Crystal & Space group & System & Theory & Remark & Result & observed \\
\hline
C6H4Cu2N2S2 & Ama2 & - & r2SCAN and r2SCAN+rVV10 & - & max. EO coefficient rij 4.02 pm/V; max. electro-optic FOM (n³r) 39.4 pm/V; maximum electro-optic figure of merit n³r/ε (ε along the field) 7.71 pm/V & - \\
Ga3Au2PdMg3 & P-62m & - & r2SCAN & - & occupation n_4p per Ga atom 2.7; centre of gravity of the occupied Ga 4p states with respect to the Fermi energy -3.28 eV & - \\
glassy Si–N–O (40 at.% Si, 40 at.% N and 20 at.% O) & - & antisite N on the O site (NO), average over sites & r2SCAN & the same calculation in HSE06 failed its lab check in oxides; a learned potential made the glass & (0/+1) defect level above the top of the valence band -0.06 eV; (-1/0) defect level above the top of the valence band 0.86 eV & - \\
CdGd3O & Pm-3m & - & r2SCAN & - & calculated density 8.78 g/cm³; energy above the convex hull of competing phases 31 meV atom⁻¹; energy of cohesion 4.57 eV atom⁻¹; electronic DOS g(EF) 0.50 per eV per atom & - \\
Pb4SnSe4Te & R3m & - & LDA & - & calculated Eg 0.2 eV & Pb4SnSe4Te (alloy, Fm-3m): band gap = 0.14 eV (300 K, handbook value) \\
Mn3As7 & Im-3m & - & r2SCAN & - & calculated Eg 0.0 eV & - \\
Ga2BAs3 & Imm2 & - & PBEsol & - & lowest optical phonon frequency at Γ (imaginary shown as negative) 75.56 1/cm; Tr(κL)/3 at 300 K 33.37 W/m-K; κl,avg (300 K, no isotope scattering) 34.26 W/m-K & - \\
NbPS & Immm & - & r2SCAN with the coupling to phonons & - & r2SCAN Sommerfeld coefficient 4.82 mJ/(mol K²) & - \\
Fe2TaSi & Fm-3m & compare: mixture & RPBE & - & V_RPBE 12.76 A^3/atom; formation energy computed using the RPBE functional -0.378 eV atom⁻¹; maximum atomic moment m_max at the RPBE level 0.97 Bohr magnetons & - \\
Ca5Ge2N6 & C2/c & electron transport & r2SCAN+SOC & - & peak thermoelectric power factor per relaxation time at 300 K 2.3 ×10¹⁰ W/(m K² s) & - \\
diamond-cubic Ge & Fd-3m & B on Ge's site next to Sb on Ge's site & HSE06 & - & pairing energy for EF at the VBM (> 0 is attractive) 0.40 eV; pairing energy for EF at midgap (> 0 is attractive) 0.40 eV; pairing energy for EF at the CBM (> 0 is attractive) 0.40 eV; pairing energy for neutral defects (> 0 is attractive) 1.15 eV & - \\
C9H13Cl2N3O4PtS & P-1 & - & HSE06 & - & calculated smallest direct gap 2.65 eV; calculated band gap including spin-orbit coupling 2.61 eV; calculated lowest direct bandgap including spin-orbit interaction 2.62 eV & - \\